Simulation summary

| compound | symmetry | case | functional | remark | result | measured |
|---|---|---|---|---|---|---|
| cubic Gd3TlN | No. 221 | - | DFT-r2SCAN | - | incompressibility 87 GPa | - |
| CaFe2O4-type BaLa2O4 | - | element: Ba | r²SCAN, harmonic | - | lowest zone-centre optical mode frequency calculated with r2SCAN (negative if imaginary) 44 cm^-1; r2SCAN frequency of the highest-lying Γ phonon before the LO-TO correction 538 cm^-1; r2SCAN frequency of the softest cell-doubling mode (imaginary shown as negative) 31 cm^-1; largest imaginary phonon frequency (r2SCAN, given as negative, 0 if none) 0 cm^-1; ω_max (r2SCAN) 549 cm^-1; ⟨ω_ph⟩ (r2SCAN) 223 cm^-1 | - |
| monoclinic ZnP4 | No. 14 | - | r²SCAN+rVV10 | - | density 3.47 g/cc; energy above the convex hull of competing phases 37 meV per atom; cohesive energy E_c 3.32 eV atom⁻¹ | - |
| P-Cu2WS4 | - | - | PBE+D3(BJ) | - | static ε_r 6.8 | - |
| monoclinic KB2PO6 | No. 9 | gap: HSE06, wavelength: 250, thickness: 500 | r²SCAN+rVV10 with independent particles and HSE06's gap, at long wavelengths | - | static refractive index in the independent-particle approximation 1.50; zero-frequency birefringence at the independent-particle level 0.036 | - |
| tetragonal CaAu2O4 | No. 88 | - | DFT-r2SCAN | - | electron band mass 2.52 m₀ | - |
| hexagonal Ti5CuSn3 | No. 193 | - | DFT (LDA) | - | cell volume per atom 16.8 Å^3/atom | - |
| double perovskite Sr2AlTaO6 | No. 225 | spin-unpolarized | DFT-PBE | - | density 6.57 g/cc; cohesive energy E_c 6.41 eV atom⁻¹ | - |
| Mg3Bi2 | C2/m | - | DFT-PBEsol | - | VRH shear modulus G 15.58 GPa; Young's modulus (Voigt–Reuss–Hill average) 41.37 GPa; ν_VRH 0.328; longitudinal sound speed in the polycrystalline material 3.203 km/s; transverse elastic wave velocity in the polycrystal 1.622 km/s; elastic Debye temperature θ_D 179.3 K | Mg3Bi2 (P-3m1): shear modulus 13.4 GPa (resonant ultrasound spectroscopy), Young's modulus 36 GPa (by resonant ultrasound spectroscopy), longitudinal speed of sound 3.12 km/s (polycrystal, resonant ultrasound spectroscopy), transverse speed of sound 1.522 km/s (polycrystal, resonant ultrasound spectroscopy), Debye temperature 175 K (single crystal, calorimetric, T^3 term of low-temperature heat capacity) |
| trigonal PdPtSn2 | No. 164 | - | DFT-PBEsol | without LO-TO splitting | highest-frequency Γ mode without LO–TO splitting 212 cm^-1 | - |
| hexagonal RbNbS2 | No. 194 | - | DFT-HSE06 | - | calculated E_g^dir 1.52 eV | - |
| tetragonal Y3Au2 | No. 127 | - | r²SCAN, for the best-conducting or the mean polarisation | - | lowest plasmon excitation energy (polarization-averaged or polarized along the best-conducting direction) 11.85 eV | - |